r2SCAN meta-GGA gives Cu2ZnWO5 [P4/n] a V/N of 12.5 Å3/atom.

Measurements on unstrained BN (F-43m) find a volume of 5.91 Å³/atom (diffraction). DFT-LDA gives BN [P-6m2, #187] (biaxial ε∥ = -3%, (0001) plane) a V/N of 7.9 Å3/atom.

SCAN predicts that LaLuY2O6 [Pm] has a V/N of 14.0 Å3/atom.

r2SCAN+rVV10 gives Tl8Si3Te3Se7 [P1, #1] a V/N of 31.3 Å3/atom.

r2SCAN meta-GGA predicts that KCdBi [P6_3/mmc, #194] has a V/N of 37.1 Å3/atom.

MACE-MPA-0 (machine-learned potential) predicts that RuGe2 [I4/mmm, #139] has a V/N of 15.3 Å3/atom.

Experiment gives FeN (F-43m) a volume of 9.99 Å³/atom (diffraction). HSE06 hybrid DFT predicts that FeN [F-43m] has a V/N of 11.3 Å3/atom.

PET-OMAD-S (machine-learned potential) gives GaInN2 [I-42d, #122] a V/N of 13.3 Å3/atom.

r2SCAN meta-GGA predicts that Ta22Cd5C22 [I4/mmm, #139] has a V/N of 12.3 Å3/atom.

HSE06 hybrid DFT predicts that LiAlSe2 [I-42d] has a V/N of 23.3 Å3/atom.

GGA-PBEsol gives ZnHgS2 [P-4m2, #115] a V/N of 22.1 Å3/atom.

r2SCAN+D4 predicts that MoONCl [P2_1/m, #11] has a V/N of 18.4 Å3/atom.

r2SCAN meta-GGA gives TiTc2Si [Fm-3m, #225] a V/N of 13.7 Å3/atom.

Measurements on LuTaO4 (P2/c) find a volume of 11.92 Å³/atom (diffraction). r2SCAN meta-GGA gives LuTaO4 [P21212] a V/N of 12.6 Å3/atom.

Measurements on SrS (Fm-3m) find a volume of 27.26 Å³/atom (diffraction). GGA-PBE gives rock-salt SrS [Fm-3m] a V/N of 28.0 Å3/atom.

r2SCANh gives Sm3SbO7 [Amm2, #38] a V/N of 13.8 Å3/atom.

r2SCAN meta-GGA gives Ba2SiH [Pmn2_1, #31] a V/N of 29.4 Å3/atom.

r2SCAN meta-GGA gives Tl2NpF6 [Cmcm, #63] a V/N of 17.4 Å3/atom.

Measurements on unstrained AlAs (F-43m) find a volume of 22.67 Å³/atom (diffraction). LAK predicts that zinc-blende AlAs (+3% uniaxial strain parallel to [001]) has a V/N of 23.8 Å3/atom.

PET-MAD-S 1.6 (machine-learned potential) gives GaAlN2 [R-3m, #166] (-0.8% uniaxial strain parallel to [0001]) a V/N of 8.7 Å3/atom.

r2SCAN meta-GGA gives NaCuCdI4 [I-4, #82] a V/N of 39.2 Å3/atom.

GGA-PBE gives Ta7Nb3Ir3Pt7 [Pmm2, #25] a V/N of 16.4 Å3/atom.

When ZnO (P63mc) at ambient pressure is measured, the volume is 11.90 Å³/atom (298 K, diffraction). RPBE gives B3 ZnO (under an applied pressure of 10 GPa) a V/N of 11.9 Å3/atom.

r2SCAN meta-GGA gives HfNbP [Pnma, #62] a V/N of 16.7 Å3/atom.